First-principles data

We ran PBEsol+U on O10 Sb1 Ta1 V2 [#38] and found that its atomic volume is 15.3 Å3/atom.

When bcc molybdenum (uniaxial strain ε = -2.4% along [001]) is calculated with SG4, the atomic volume is 15.2 Å3/atom. Experimentally, unstrained Mo (Im-3m) has a volume of 15.58 Å³/atom (diffraction).

We ran HSE on Cu1 Pd5 Ti2 [#139] and found that its atomic volume is 14.7 Å3/atom.

When ZnTiBr6 [Fm-3m] is calculated with vdW-DF, the atomic volume is 36.5 Å3/atom.

When Hf1 O4 Sn1 [#119] is calculated with r²SCAN, the atomic volume is 13.9 Å3/atom.

When Ge2 La1 Pt1 [#63] is calculated with GGA-PBEsol, the atomic volume is 20.6 Å3/atom.

When Se1 Te1 [#5] is calculated with GGA-PBEsol, the atomic volume is 27.9 Å3/atom.

When Cu1 Ir1 S2 [#166] is calculated with r²SCAN, the atomic volume is 18.4 Å3/atom.

We ran r²SCAN+rVV10 on Br1 Cl2 Dy1 N1 Tb1 [#12] and found that its atomic volume is 22.8 Å3/atom.

We ran r²SCAN+U+rVV10 on BaCa2MnCl8 [P2/m] and found that its atomic volume is 28.1 Å3/atom.

When ordered SrPt2Sn0.5Ge0.5Si [#115] (under 16 GPa) is calculated with PET-MAD-S 1.6 (machine-learned potential), the atomic volume is 17.6 Å3/atom.

We ran SevenNet-l3i5 (machine-learned potential) on ceria (ceric oxide) [#225] and found that its atomic volume is 13.6 Å3/atom. In experiments on CeO2 (Fm-3m), the volume is 13.18 Å³/atom (298 K, diffraction).

When RbEuO2 [R-3m] is calculated with MS-PBEl, the atomic volume is 18.5 Å3/atom. In the lab, it shows a volume of 17.98 Å³/atom (diffraction).

When CBi [P2] is calculated with r²SCAN+rVV10, the atomic volume is 21.7 Å3/atom.

When Cu2 O2 Sr1 [#141] (uniaxial strain ε = -2% along [001]) is calculated with PET-OMat-S (machine-learned potential), the atomic volume is 15.0 Å3/atom.

We ran SCAN+rVV10 on Ir4HgIn3 [P4/mmm] and found that its atomic volume is 16.4 Å3/atom.

We ran r²SCAN on Dy1 O1 Sn1 [#129] (remark: not the ground state) and found that its atomic volume is 20.6 Å3/atom.

When Y3GaAl3N7 [Cm] is calculated with r²SCAN, the atomic volume is 13.5 Å3/atom.

When Ce1 La2 Rb3 Te6 [#12] is calculated with r²SCAN+rVV10, the atomic volume is 40.2 Å3/atom.

We ran r²SCAN+U on Cs4 Ni3 O6 [#2] and found that its atomic volume is 20.1 Å3/atom.

When Au2 Sc1 Y3 [#26] is calculated with r²SCAN, the atomic volume is 25.2 Å3/atom.

When Sc4P3S [Pm-3m] is calculated with r²SCAN, the atomic volume is 18.5 Å3/atom.

When TiNiCu4Al2 [Pmmm] (+2% biaxial strain in the (010) plane) is calculated with r²SCAN, the atomic volume is 13.0 Å3/atom.

We ran r²SCAN on Ca1 Cu2 Mg3 [#191] and found that its atomic volume is 20.8 Å3/atom.